Calculated properties

TiSi [Fm-3m, cubic] by PBEsol => density 3.947 g/cm³, mean distance to the nearest neighbour 2.519 Å, lattice constant a 5.037 Å, mean distance from the Si site to its 6 nearest neighbours 2.519 Å; vs lab value: TiSi (Pnma): density = 4.21 g/cm³ (X-ray)
Pt2SeBr2 [C2/c, monoclinic] by HSE06 => theoretical band gap 1.8 eV
Zn2InSbO6 [R3, rhombohedral] by r2SCAN => hole mass in the heaviest direction 8.49 mₑ, holes' distance to the next band at their edge 0.01 eV, electrons' least distance to the next band, among the states near their edge 4.45 eV, holes' least distance to the next band, among the states near their edge 0.00 eV, distance from the electrons' edge to the other spin's 0.00 eV, distance from the holes' edge to the other spin's 0.00 eV
InPS4 [I-4, tetragonal], 1 GPa by HSE06@PBE => theoretical smallest direct gap 3.469 eV; vs lab value: InPS4 (I-4) at ambient pressure: band gap = 3.44 eV
Rb3Cr4F12 [R-3] by r2SCAN+U => density 4.06 g/cm³
CsLiS [P2_13, cubic], start: r²SCAN by GW (G₀W₀@r2SCAN) => theoretical band gap 4.9 eV
KCrF3 [I4/mcm, tetragonal] by r2SCAN+U => theoretical least direct gap 1.98 eV
ZrAsTe [Immm] by r2SCAN+rVV10 => energy of formation -1.0 eV/atom